First-principles data

DFT-PBEsol run on PbTi₂SnO₆ (Fm3̄m) finished: C44 = 95.17 GPa, Poisson's ratio (Hill) = 0.285, longitudinal acoustic velocity (polycrystalline average) = 6.655 km s⁻¹, polycrystalline shear wave velocity = 3.650 km s⁻¹, Debye characteristic temperature from elastic data = 529.6 K
MACE-MPA-0 (machine-learned potential) run on ordered In₀.₈Al₀.₂N (I4̄m2) finished: C44 = 77.08 GPa, Poisson's ratio (Hill) = 0.313, calculated Vickers hardness (empirical relation) = 8.256 GPa, longitudinal acoustic velocity (polycrystalline average) = 5.676 km s⁻¹, polycrystalline shear wave velocity = 2.963 km s⁻¹, Debye characteristic temperature from elastic data = 401.7 K
DFT (LDA) run on Pd₂P (Fm3̄m) finished: C44 = 46.63 GPa, Poisson's ratio (Hill) = 0.410, longitudinal acoustic velocity (polycrystalline average) = 5.153 km s⁻¹, polycrystalline shear wave velocity = 2.010 km s⁻¹, Debye characteristic temperature from elastic data = 276.7 K
PET-OMat-S (machine-learned potential) run on Rh₄Co₂In₂BC (I4/mmm) finished: C44 = 72.28 GPa, Poisson's ratio (Hill) = 0.309, longitudinal acoustic velocity (polycrystalline average) = 5.552 km s⁻¹, polycrystalline shear wave velocity = 2.918 km s⁻¹, Debye characteristic temperature from elastic data = 410.7 K
rVV10 run on Pb₂As₂S₃Po₂ (P3̄m1) finished: C44 = 24.82 GPa, Poisson's ratio (Hill) = 0.283
PET-MAD-S 1.6 (machine-learned potential) run on CaTiPt₂Ga (I4̄m2) finished: C44 = 39.93 GPa, Poisson's ratio (Hill) = 0.357, longitudinal acoustic velocity (polycrystalline average) = 4.140 km s⁻¹, polycrystalline shear wave velocity = 1.952 km s⁻¹, Debye characteristic temperature from elastic data = 244.2 K
MACE-MPA-0 (machine-learned potential) run on Na2AgAuTe2 (P-6m2) finished: C44 = 4.26 GPa, Poisson's ratio (Hill) = 0.361, longitudinal acoustic velocity (polycrystalline average) = 2.627 km s⁻¹, polycrystalline shear wave velocity = 1.225 km s⁻¹, Debye characteristic temperature from elastic data = 135.8 K
PET-OMat-S (machine-learned potential) run on YPt2Al (P63/mmc) finished: C44 = 49.14 GPa, Poisson's ratio (Hill) = 0.326, longitudinal acoustic velocity (polycrystalline average) = 4.155 km s⁻¹, polycrystalline shear wave velocity = 2.114 km s⁻¹, Debye characteristic temperature from elastic data = 264.5 K
DFT-r2SCAN run on Mg₂Cu (Fm3̄m) finished: C44 = 9.20 GPa, Poisson's ratio (Hill) = 0.375, longitudinal acoustic velocity (polycrystalline average) = 4.671 km s⁻¹, polycrystalline shear wave velocity = 2.090 km s⁻¹, Debye characteristic temperature from elastic data = 258.0 K
PET-OMAD-S (machine-learned potential) run on NaCu₃S₂ (P3̄m1) finished: C44 = 11.76 GPa, Poisson's ratio (Hill) = 0.311, longitudinal acoustic velocity (polycrystalline average) = 3.106 km s⁻¹, polycrystalline shear wave velocity = 1.627 km s⁻¹, Debye characteristic temperature from elastic data = 199.3 K
DFT-r2SCAN run on TiFe₄In (F4̄3m) (remark: doubtful) finished: C44 = 93.66 GPa, maximum site-projected spin moment = 2.493 Bohr magnetons, orbital moment m_orb of the most strongly magnetic element = 0.042 Bohr magnetons, Poisson's ratio (Hill) = 0.229, longitudinal acoustic velocity (polycrystalline average) = 5.436 km s⁻¹, polycrystalline shear wave velocity = 3.222 km s⁻¹
PET-OMat-S (machine-learned potential) run on Y₃ScC₂Se₂ (P3m1) finished: C44 = 69.25 GPa, Poisson's ratio (Hill) = 0.220, longitudinal acoustic velocity (polycrystalline average) = 6.019 km s⁻¹, polycrystalline shear wave velocity = 3.605 km s⁻¹, Debye characteristic temperature from elastic data = 442.2 K
PET-OMat-S (machine-learned potential) run on Na₃Ag₃Sb₂ (R3̄m) finished: C44 = 5.84 GPa, Poisson's ratio (Hill) = 0.363, longitudinal acoustic velocity (polycrystalline average) = 2.728 km s⁻¹, polycrystalline shear wave velocity = 1.266 km s⁻¹, Debye characteristic temperature from elastic data = 142.7 K
PET-OMat-S+D3(BJ) (machine-learned potential) run on wurtzite HgTe finished: C44 = 11.02 GPa, Poisson's ratio (Hill) = 0.357, longitudinal acoustic velocity (polycrystalline average) = 2.741 km s⁻¹, polycrystalline shear wave velocity = 1.294 km s⁻¹, Debye characteristic temperature from elastic data = 132.3 K; vs measured: HgTe (F-43m): Poisson's ratio 0.344 (isotropic average of measured elastic constants), longitudinal speed of sound 2.76 km/s (298 K); HgTe (sphalerite, F-43m): Debye temperature 141 K
PET-OMat-S (machine-learned potential) run on FeIn₂S₄ (I4̄) finished: C44 = 22.39 GPa, Poisson's ratio (Hill) = 0.290, longitudinal acoustic velocity (polycrystalline average) = 3.683 km s⁻¹, polycrystalline shear wave velocity = 2.002 km s⁻¹, Debye characteristic temperature from elastic data = 228.1 K
MACE-MPA-0 (machine-learned potential) run on YPdGe₂ (R3̄m) finished: C44 = 51.99 GPa, Poisson's ratio (Hill) = 0.368, longitudinal acoustic velocity (polycrystalline average) = 4.483 km s⁻¹, polycrystalline shear wave velocity = 2.050 km s⁻¹, Debye characteristic temperature from elastic data = 256.0 K
DFT-PBEsol run on ordered In₀.₅Ga₀.₅As (P4̄m2), on the lattice of InGaSb2 finished: C44 = 26.56 GPa, Poisson's ratio (Hill) = 0.030, longitudinal acoustic velocity (polycrystalline average) = 3.338 km s⁻¹, polycrystalline shear wave velocity = 2.324 km s⁻¹, Debye characteristic temperature from elastic data = 237.9 K
DFT-HSE06 run on CoRh₇ (Fm3̄m) (remark: not the ground state) finished: C44 = 189.6 GPa, maximum site-projected spin moment = 2.515 Bohr magnetons, Poisson's ratio (Hill) = 0.256, longitudinal acoustic velocity (polycrystalline average) = 6.230 km s⁻¹, polycrystalline shear wave velocity = 3.569 km s⁻¹, Debye characteristic temperature from elastic data = 496.3 K
MACE-MPA-0+D3(BJ) (machine-learned potential) run on Sn2TeSe6 (P-31m) finished: C44 = 7.19 GPa, Poisson's ratio (Hill) = 0.293
DFT (LDA) run on Sc₃Sn (Pm3̄m) finished: C44 = 48.91 GPa, Poisson's ratio (Hill) = 0.285, longitudinal acoustic velocity (polycrystalline average) = 5.029 km s⁻¹, polycrystalline shear wave velocity = 2.758 km s⁻¹, Debye characteristic temperature from elastic data = 331.4 K